Calculated properties

- orthorhombic calcium zirconate (Pnma), lithium incorporated on the calcium sublattice, in the growth that favours it most: r²SCAN with HSE06 band edges defect formation energy at mid-gap 0.06 eV
- MgHgSeS (P3m1): strained cells' stresses (r²SCAN+rVV10) longitudinal modulus CL as entered in AMSET 76 GPa
- TiCu2MgS4 (I-4): DFT-LDA (remark: doubtful) hole effective mass (harmonic mean over directions) 1.086 mₑ
- Mg2SrH6 (P-31m): PET-OMat-S+D3(BJ) (machine-learned potential) isotropic shear modulus μ (Hill approximation) 19.88 GPa, modulus of elasticity (Hill average) 50.88 GPa, elastic stiffness constant C11 74.53 GPa, elastic stiffness constant C12 26.42 GPa, elastic stiffness constant C13 23.57 GPa, elastic stiffness constant C33 54.47 GPa
- TiTlCs2Cl6 (P-1): r²SCAN+U+rVV10 calculated bandgap energy 1.69 eV
- ZrGe (P63/mmc): r2SCAN meta-GGA D_calc 6.338 g/cm^3, average distance from each atom to its closest neighbor 2.784 angstrom, a-axis length 3.822 angstrom, lattice parameter c 6.787 angstrom, d_min(Zr–any atom) 2.784 angstrom
- hexagonal RuScSi: r2SCAN meta-GGA median phonon energy weighted by contribution to the resistivity at 77 K 19 meV
- calcium arsenate (Ca3(AsO4)2) (R-3m), holes: r²SCAN+SOC 900 K Seebeck coefficient when doped to 1e+18 carriers per cubic centimeter 866 μV K⁻¹, 900 K Seebeck coefficient when doped to 1e+19 carriers per cubic centimeter 668 μV K⁻¹, 900 K Seebeck coefficient when doped to 1e+20 carriers per cubic centimeter 469 μV K⁻¹, 900 K Seebeck coefficient when doped to 1e+21 carriers per cubic centimeter 273 μV K⁻¹
- Zn2HgSe3 (Cc): HSE06+SOC undoped electrical conductivity over relaxation time at 900 K 0.0013 ×10¹⁸ per Ω m s
- ZnCo4(100) surface (I4/m), 8.3 Å film: DFT (PBEsol) E_vac − EF 4.56 eV
- Ta3Bi7O18 (P1), conduction-band electrons: r²SCAN+SOC 600 K Seebeck coefficient when doped to 1e+18 carriers per cubic centimeter -618 μV K⁻¹, 600 K Seebeck coefficient when doped to 1e+19 carriers per cubic centimeter -420 μV K⁻¹, 600 K Seebeck coefficient when doped to 1e+20 carriers per cubic centimeter -228 μV K⁻¹, 600 K Seebeck coefficient when doped to 1e+21 carriers per cubic centimeter -58 μV K⁻¹
- ordered CrMnFeGe0.5Si0.5 (P-4m2): r2SCAN meta-GGA ρλ product along the least favorable axis 26.1 ×10⁻¹⁶ Ω m², charge-current spin polarization Pj -41 %
- In3SnO6 (R-3), at 600 K: r2SCAN meta-GGA (remark: metallic, and in good metals electrons carry most of the heat; by r2SCAN, their part is 44 W/(m K) at 300 K; the lattice part leaves out scattering by electrons, so may be too high) phonon thermal conductivity 2.3 W m-1 K-1, isotope-pure lattice thermal conductivity (LTC) 2.3 W m-1 K-1, phonon thermal conductivity for a grain size of 100 nm 1.9 W m-1 K-1, lattice component of thermal diffusivity 0.80 mm²/s, CV/V 2.92 MJ/(m³ K), anharmonic phonon line width in % of frequency (heat-capacity-weighted average) 7.5
- Au3AgS2 (R-3m): r²SCAN shifted to the HSE06 gap+SOC calculated excess of the optical onset over the energy gap 0.04 eV, direct absorption onset at α = 10 μm⁻¹ 2.63 eV, α_direct at λ = 589 nm 1.6 per μm, limiting efficiency of a 0.5-micrometre-thick solar cell based on the direct absorption spectrum 20.9 %
- Pd3ScSr2As4 (P-4m2): r2SCAN meta-GGA (remark: metallic, and in good metals electrons carry most of the heat) bulk-to-shear modulus ratio 2.96, longitudinal wave speed cL 4.30 km s⁻¹, transverse sound velocity 2.07 km s⁻¹, mean acoustic wave velocity 2.33 km s⁻¹, Debye characteristic temperature 252 K, glass limit of κ_lat 0.62 W m-1 K-1
- Ca2YNbO6 (P21/c): r2SCAN meta-GGA V/N 13.1 Å³/atom
- Fe2BiCeO6 (Pc): r²SCAN+U electron density-of-states effective mass 9.0 mₑ, effective density of states at the conduction band edge at 300 K 6.8e+20 cm^-3, energy separation to the next conduction band of the same spin 0.00 eV, energy separation to the opposite-spin conduction band minimum 0.01 eV, hole density-of-states effective mass 26 mₑ, Nv at 300 K 3.3e+21 cm^-3
- α-germanium telluride (R3m): the RPA on formation and cohesion (on r²SCAN's orbitals) E_coh (RPA) 3.04 eV atom⁻¹; vs measured: cohesive energy = 589 kJ/mol (heats of formation)
- dihafnium silicide (Hf2Si) (Pnma): DFT (PBEsol) vt (polycrystal) 2.325 km s⁻¹, Debye temperature (elastic) 292.5 K
- germanium(IV) sulfate (Ge(SO4)2) (C2/c): r²SCAN and r²SCAN+rVV10 static dielectric constant ε0 4.4
- PbZrO4 (I41/a): r2SCAN meta-GGA main component Vzz of the EFG tensor at O 7.87 ×10²¹ V/m², asymmetry parameter η of the O EFG tensor 0.22, size of the O NMR quadrupolar coupling CQ 4.87 MHz, max. NQR freq. (O) 1.45 MHz
- InV2TaC2 (P63/mmc): r2SCAN meta-GGA V/N 12.7 Å³/atom
- HfSb (R3m): r2SCAN meta-GGA formation energy from the elements -0.48 eV atom⁻¹
- manganese titanate (MnTiO3) (R-3c): HSE06 hybrid DFT largest sphere-integrated Mn moment magnitude 4.12 Bohr magnetons; vs measured: MnTiO3 (R-3): ordered moment = 4.529 μB (for Mn, 5 K, neutron powder diffraction)
- Ba4TiN4 (P-1), O on N's site, site 2i at 0.46 0.18 0.13: HSE06 hybrid DFT (+1/0) CTL above the VBM 1.25 eV, (+1/0) CTL below the CBM 0.42 eV
- HfPd5Si (P4/mmm): r2SCAN meta-GGA ε″ (interband, 3 eV) 16, ε″ (interband, 5 eV) 7.9
- NbZr2Hf2N5(110) surface (I4mm), 9.0 Å film: vdW-DF3-opt1 calculated bandgap energy 0.00 eV
- AlPd7 (I4/mmm), +0.8% biaxial strain in the (001) plane: GFN1-xTB (tight binding) V/N 15.4 Å³/atom
- In2CuSe4 (C2/m): r²SCAN+rVV10 main component Vzz of the EFG tensor at Cu -2.87 ×10²¹ V/m², asymmetry parameter η of the Cu EFG tensor 0.14, size of the Cu NMR quadrupolar coupling CQ 15.3 MHz, max. NQR freq. (Cu) 7.67 MHz, main component Vzz of the EFG tensor at In -10.1 ×10²¹ V/m², asymmetry parameter η of the In EFG tensor 0.18
- ordered Ca3In0.5Ga0.5O (Fm-3m), at 4 GPa: MACE-MPA-0 (machine-learned potential) (remark: without LO-TO splitting) top zone-centre optical mode 322 cm-1
- BiTaO4 (P-1): Boltzmann equation in r²SCAN off-diagonal share of the lattice thermal conductivity at 300 K from r2SCAN Boltzmann transport 31.28 %, κL,max/κL,min at 300 K (r2SCAN, BTE) 1.34, lowest directional κL at 300 K (r2SCAN, phonon BTE) 1.79 W m-1 K-1, average relative linewidth ⟨Γ/ω⟩ at 300 K from the r2SCAN phonon Boltzmann equation 4.00 %, directionally averaged lattice contribution to the thermal conductivity at 300 K (DFT, r2SCAN) 2.07 W m-1 K-1
- GaCo8Hf3 (R3m): r2SCAN meta-GGA 5d orbital population per Hf atom (occupied states) 3.2, centroid of the occupied Hf 5d PDOS (EF = 0) -2.86 eV, 3d orbital population per Co atom (occupied states) 7.8, centroid of the occupied Co 3d PDOS (EF = 0) -2.51 eV, 4s orbital population per Ga atom (occupied states) 1.2, centroid of the occupied Ga 4s PDOS (EF = 0) -7.40 eV